GdFeCoNi3 (Amm2) was studied in r2SCAN, where its atomic volume equals 13.9 Å³ per atom. Within SevenNet-0 (machine-learned potential), Mg4Te3O (P-43m) is found to have a frequency of the lowest Γ-point optical mode (negative values denote imaginary frequencies) of 61.77 cm^-1. the Ca-Cu-Al compound Ca3Cu2Al7 (R-3m) was studied in r2SCAN (remark: metallic, and in good metals electrons carry most of the heat), where its K/G equals 1.36, its P-wave velocity VP equals 6.70 km s⁻¹, its speed of sound (transverse waves) equals 4.08 km s⁻¹, its average acoustic velocity equals 4.50 km s⁻¹, its Debye temperature equals 502 K and its minimum lattice thermal conductivity equals 1.2 W/(m K). Ba3BN3 (P4/mmm) was studied in r2SCAN, where its electron DOS mass mde equals 0.53 m_e, its electron effective density of states (Nc) at room temperature equals 9.6e+18 per cm³, its CB1–CB2 separation equals 0.79 eV, its mh equals 0.83 m_e, its valence-band density-of-states effective mass equals 2.3 m_e and its effective density of states at the valence band edge at room temperature equals 9e+19 per cm³. Within r2SCAN, the magnesium rhodium telluride MgRhTe (F-43m) is found to have an ε2 at 0.5 eV excluding the intraband (Drude) term of 26, an ε2 at 0.75 eV excluding the intraband (Drude) term of 6.7, an ε2 at 1 eV excluding the intraband (Drude) term of 3.9, an ε2 at 1.25 eV excluding the intraband (Drude) term of 2.7, an ε2 at 1.5 eV excluding the intraband (Drude) term of 2.0 and an ε2 at 2 eV excluding the intraband (Drude) term of 5.2. Cs2SnI2Br4 (I4/mmm) was studied in r2SCAN+rVV10, where its in-plane (ab) hole effective mass equals 1.8 m_e and its m*h,∥c equals 0.75 m_e. Within r2SCAN+SOC, Ba2Zn2P2O (C2/m) (remark: The undoped crystal's own electrons and holes change the coefficient by 10 μV/K or more up to 10¹⁸ per cm³ at 900 K, and the second set's often at heavier doping and lower temperature too. Those values hang on the gap, and on giving electrons and holes the same relaxation time. r2SCAN usually makes a gap too narrow. HSE06 gives these bands a gap of 1.61 eV) is found to have an intrinsic thermopower along the most conductive direction at 600 K of -511 μV K⁻¹, an intrinsic thermopower along the most conductive direction at 900 K of -297 μV K⁻¹, an undoped Seebeck coefficient along the second-best conducting direction at 600 K of -450 μV K⁻¹, an undoped Seebeck coefficient along the second-best conducting direction at 900 K of -420 μV K⁻¹, an intrinsic thermopower along the third most conductive direction at 600 K of -373 μV K⁻¹ and an intrinsic thermopower along the third most conductive direction at 900 K of -317 μV K⁻¹. Within PBEsol+U, the silver rhodium fluoride AgRh2F12 (P-1) is found to have a position of the strongest infrared absorption band of 508 cm^-1, an IIR of the strongest band of 579 km/mol, a total IR intensity of 2747 km/mol and a highest polar LO phonon frequency of 712 cm^-1. Ba6PtS (R-3) was studied in r2SCAN, where its average net Bader charge per Ba atom equals 0.63 e, its average net Bader charge per Pt atom equals -2.19 e and its average net Bader charge per S atom equals -1.57 e. Within r2SCAN, AlBO3 (P21/c) is found to have an atomic volume of 7.7 Å³ per atom. Measurements on AlBO3 (R-3c) find a volume of 7.91 Å³/atom (diffraction). Within PET-OMat-S (machine-learned potential), Ag2MgSiTe4 (I-4) is found to have a frequency of the lowest Γ-point optical mode (negative values denote imaginary frequencies) of 28.66 cm^-1. Within r2SCAN+rVV10, cubic Ag3PO4(100) deposited on cubic BaSnO3(100), lattice match 2 is found to have a work of separation (WoS) of 1.54 J/m², a minimum distance across the interface d_min of 2.11 Å and an interface dipole (ID) of 0.707 eV.